| formula | space group | case | expt. | theory | remark | result |
|---|---|---|---|---|---|---|
| Pt2Ag3 | I4/mmm | - | - | r²SCAN | - | density of states within about 0.2 eV of the Fermi level 0.405 states/eV per atom; shear modulus (Hill average) 43.91 GPa; Young's modulus (Hill average) 120.5 GPa; elastic constant C11 262.3 GPa; elastic constant C12 89.59 GPa; elastic constant C13 130.0 GPa |
| orthorhombic SrNi$_{10}$P$_6$ (strontium nickel phosphide) | Pnma | - | volume = 13.30 Å³/atom (diffraction) | r²SCAN | - | volume 13 Å³/atom |
| cubic NbRh$_7$ intermetallic | Fm-3m | - | - | BLYP | - | volume 15 Å³/atom |
| rhombohedral Y$_2$NiAl$_6$Si$_4$ (yttrium nickel aluminum silicide) | R-3m | - | - | r²SCAN | - | mean Bader basin volume (Y) 16.1 Å³; mean Bader basin volume (Ni) 30.4 Å³; mean Bader basin volume (Al) 8.2 Å³; mean Bader basin volume (Si) 33.3 Å³ |
| rhombohedral Mg$_2$InTaO$_6$ (magnesium indium tantalum oxide) | R3 | free carriers (electrons) | - | HSE06 + SOC | - | Seebeck coefficient at 300 K (doping 1e+18 per cm³) -603 μV/K; Seebeck coefficient at 300 K (doping 1e+19 per cm³) -405 μV/K; Seebeck coefficient at 300 K (doping 1e+20 per cm³) -214 μV/K; Seebeck coefficient at 300 K (doping 1e+21 per cm³) -73 μV/K |
| orthorhombic Ni$_2$PO$_5$ | Fddd | neutral Ni on the P site (Ni$_\text{P}$), calculated in a cell of 32 atoms | - | HSE06 | - | density of states within about 0.4 eV of the Fermi level 0.070 states/eV per atom; spin polarisation near the Fermi level 33.61 %; net spin moment of the cell 2.999 μB; largest spin moment on one atom 1.778 μB |
| chalcopyrite CuAlS$_2$ | - | Ir substitutional on Al (Ir$_\text{Al}$), sublattice concentration 1/8 | - | HSE06 | - | net spin moment of the cell 2 μB; largest spin moment on one atom 1.088 μB |
| La3Nb2P2N4 | I4/mmm | - | - | r²SCAN | - | absorption of a small sphere in water (400 to 700 nm) 9.1 μm²/μm³; absorption of a small sphere in water (700 to 1350 nm) 2.3 μm²/μm³ |
| L12 Pt$_3$Ag | - | Re substitutional on Pt (Re$_\text{Pt}$), sublattice concentration 1/24 | - | LDA | - | density of states within about 0.4 eV of the Fermi level 0.876 states/eV per atom |
| Zr3TiRu4 | Pmmm | - | - | r²SCAN | - | wavelength (dip in reflectance) 440 nm; reflectance (dip in reflectance) 52 % |
| ScAgNiGa | P63mc | - | - | r²SCAN | - | density of states within about 0.2 eV of the Fermi level 0.522 states/eV per atom |
| Ca2SnPb3Te6 | C2 | - | - | optB88-vdW | doubtful | mean electron mass 0.16 m_e |
| CsBaVS4 | P21/m | - | - | r²SCAN+rVV10 | - | electrons per atom (filled shells, S 3p) 4.8; band centre from the valence band top (filled shells, S 3p) -1.82 eV |
| orthorhombic LiH$_2$AsO$_4$ | Pna2$_1$ | temperature: 300 K | - | r²SCAN | - | lattice thermal conductivity (a) 1.7 W/(m K); lattice thermal conductivity (b) 2.1 W/(m K); lattice thermal conductivity (c) 1.9 W/(m K) |
| orthorhombic Au$_2$SnP$_2$ (gold tin phosphide) | Cmcm | - | - | r²SCAN | - | reflectance (450 nm) 47 %; reflectance (550 nm) 51 %; reflectance (633 nm) 47 %; reflectance (650 nm) 47 % |
| TiMnRh2 | P4/mmm | - | - | r²SCAN | - | elastic constant (C11) 289 GPa; elastic constant (C12) 165 GPa; elastic constant (C13) 132 GPa; elastic constant (C33) 277 GPa; elastic constant (C44) 88.8 GPa; elastic constant (C66) 102 GPa |
| monoclinic In$_3$TiSn$_2$O$_6$ (indium titanium tin oxide) | C2/m | - | - | r²SCAN | - | bulk modulus 121 GPa |
| In5Te4Br | I4/mmm | start: r²SCAN | - | G₀W₀@r²SCAN | - | lifetime of electrons at 2 eV by G0W0 13.2 fs; inelastic mean free path of electrons at 2 eV by G0W0 7.3 nm; lifetime of holes at 2 eV by G0W0 7.8 fs; inelastic mean free path of holes at 2 eV by G0W0 3.3 nm; inelastic mean free path of electrons at 5 eV by G0W0 1.5 nm |
| hexagonal Cd$_3$S$_2$Se | P6$_3$mc | (10-10) slab, 7.3 Å thick film | - | HSE12s | - | surface electron affinity 4.0 eV |
| normal spinel ZnFe$_2$O$_4$ | - | - | refractive index = 2.36 (franklinite, at 671 nm, approximate, Li light, natural mineral) | HSE06 | - | electronic permittivity 4.76; refractive index 2.18; birefringence 0.000; reflectance below the gap 0.138; electronic polarisability 10.0 Å³ per formula unit |
| orthorhombic Zr$_2$I$_3$Cl$_3$ | Amm2 | - | - | r²SCAN+rVV10 | - | energy above hull 22 meV/atom; cohesive energy 4.12 eV/atom; density 4.12 g/cm³; formation energy with spin-orbit coupling -1.584 eV/atom |
| trigonal PuRhInO6 | P-31c, #163 | - | - | r²SCAN+U | - | sizes of spin moments (with spin-orbit coupling, Rh) 0.13 μB; sizes of spin moments (with spin-orbit coupling, Pu) 2.22 μB |
| tetragonal Mg$_3$RhPd$_2$ intermetallic | P4/mmm | - | - | r²SCAN | - | interband ε2 (3 eV) 8.2; interband ε2 (5 eV) 4.5 |
| hexagonal Sc$_5$Ge$_3$ (scandium germanide) | P6$_3$/mcm | (10-12) slab | - | r²SCAN | - | work function 3.7 eV |
| C12H17NS | P21 | - | - | r²SCAN+rVV10 | - | mean electron mass 8.80 m_e |
| Ge0.486Sr0.514Te | Fm-3m | random alloy | - | r²SCAN+rVV10 | - | volume 33 Å³/atom |
| rhombohedral VZn$_3$Ga$_3$ intermetallic | R-3m | - | - | GGA-PBEsol | - | density of states within about 0.4 eV of the Fermi level 0.285 states/eV per atom; shear modulus (Hill average) 64.56 GPa; Young's modulus (Hill average) 160.9 GPa; elastic constant C11 217.2 GPa; elastic constant C12 68.34 GPa; elastic constant C13 49.36 GPa |
| trigonal Cd$_3$HgZn$_2$Se$_6$ (cadmium mercury zinc selenide) | P3m1 | - | - | r²SCAN | - | energy of formation -0.7 eV/atom |
| tetragonal Ti$_2$AuAl intermetallic | P4/mmm | - | - | r²SCAN | - | Neel temperature 150 K; magnon bandwidth 438 meV |
| monoclinic CoMo$_2$Sb$_2$O$_{10}$ | C2/c | - | - | r²SCAN+U | - | calculated least direct gap 2.39 eV; calculated band gap with spin-orbit coupling 2.33 eV |
| RbFePuSe3 | P21/m | 57Fe Mössbauer spectrum | - | r²SCAN+rVV10 | - | isomer shift against α-iron (Fe) 0.54 mm/s; quadrupole splitting (Fe) -1.09 mm/s; field gradient Vzz (Fe) -6.06 ×10²¹ V/m²; field gradient's asymmetry (Fe) 0.71; spin moment in atomic sphere (Fe) 3.31 μB |
| tetragonal CuHg$_2$AlS$_4$ (copper mercury aluminum sulfide) | I-4 | - | - | Boltzmann equation in the hybrid HSE06 | - | share of the lattice thermal conductivity that is tunnelling between modes in HSE06 at 300 K 8.50 %; ratio of the best direction's lattice thermal conductivity to the worst's at 300 K by the Boltzmann equation in HSE06 1.11; lattice thermal conductivity in its worst direction at 300 K by the Boltzmann equation in HSE06 1.26 W/(m K); mean width of the phonons, as a share of their frequency, in HSE06 at 300 K 4.5 %; mean lattice thermal conductivity at 300 K by the Boltzmann equation in HSE06 1.35 W/(m K) |